{"formula": "PtS (platinum(II) sulfide)", "sg": "P42/m", "case": "-1.5% [110] uniaxial strain", "xc": "GFN1-xTB (tight binding)", "V/N [A^3/atom]": 17.7, "measured": "unstrained PtS (P42/mmc): volume 18.36 Å³/atom (diffraction)"}
{"formula": "Ca4LaMg5", "sg": "P4/mmm", "xc": "r²SCAN", "avg. Bader charge (Ca) [e]": 1.20, "avg. Bader charge (La) [e]": 0.66, "avg. Bader charge (Mg) [e]": -1.09}
{"formula": "Y2Rh5Zn2In", "sg": "P4/mbm", "xc": "r²SCAN", "spectral extent of optical hyperbolicity [eV]": 0.00, "interband ε_2 averaged over 800–2500 nm": 33}
{"formula": "Nb2Pd3Se8", "sg": "Pbam", "case": "substitutional fluorine impurity at the selenium site, 4h site at (0.07, 0.38, 0.5), under the most favorable growth conditions for the defect", "xc": "r2SCAN with HSE06 band edges", "defect formation enthalpy with the Fermi energy at midgap [eV]": 1.36}
{"formula": "Ba2CdO2Br2", "sg": "C2/m", "xc": "HSE", "theoretical direct gap E_g^dir [eV]": 4.92, "theoretical energy gap including spin-orbit interaction [eV]": 4.76}
{"formula": "Ni8Pt8B", "sg": "I4/mmm", "xc": "r²SCAN", "largest atomic magnetic moment [μ_B]": 1.00, "saturation magnetization [T]": 0.49, "modulus of the electron spin polarization P(E_F) [%]": 65, "lowest energy among non-FM spin configurations, referenced to FM [meV per magnetic atom]": 32}
{"formula": "LiSn2Te3", "sg": "Immm", "case": "(103) face", "xc": "r2SCAN+rVV10", "work function Φ [eV]": 4.77}
{"formula": "Ba2GaTiS5", "sg": "Cmc21", "xc": "r2SCAN+rVV10", "titanium 3d band centre (filled states only, valence band top at zero) [eV]": -2.38, "occupation n_3p per S atom": 5.0, "sulfur 3p band centre (filled states only, valence band top at zero) [eV]": -3.32}
{"formula": "Ca5Ga9", "sg": "Cmcm", "xc": "r²SCAN", "V/N [A^3/atom]": 21.6}
{"formula": "Pb2Pd(SeO3)2Cl2", "sg": "P21/c", "xc": "r²SCAN", "shortest Se–O bond length [Å]": 1.70, "shortest Pd–O bond length [Å]": 2.00, "shortest Pd–Cl bond length [Å]": 2.31, "shortest Pb–O bond length [Å]": 2.40}
{"formula": "BaSrTi2N4", "sg": "P4mm", "xc": "r²SCAN", "strongest IR peak position [cm⁻¹]": 391, "band strength A of the most intense IR absorption [km/mol]": 10176, "total infrared absorption intensity [km/mol]": 14743, "max. polar LO freq. [cm⁻¹]": 836}
{"formula": "TiCr2GeC2", "sg": "P63/mmc", "xc": "r²SCAN", "ΔH_f [eV per atom]": -0.39}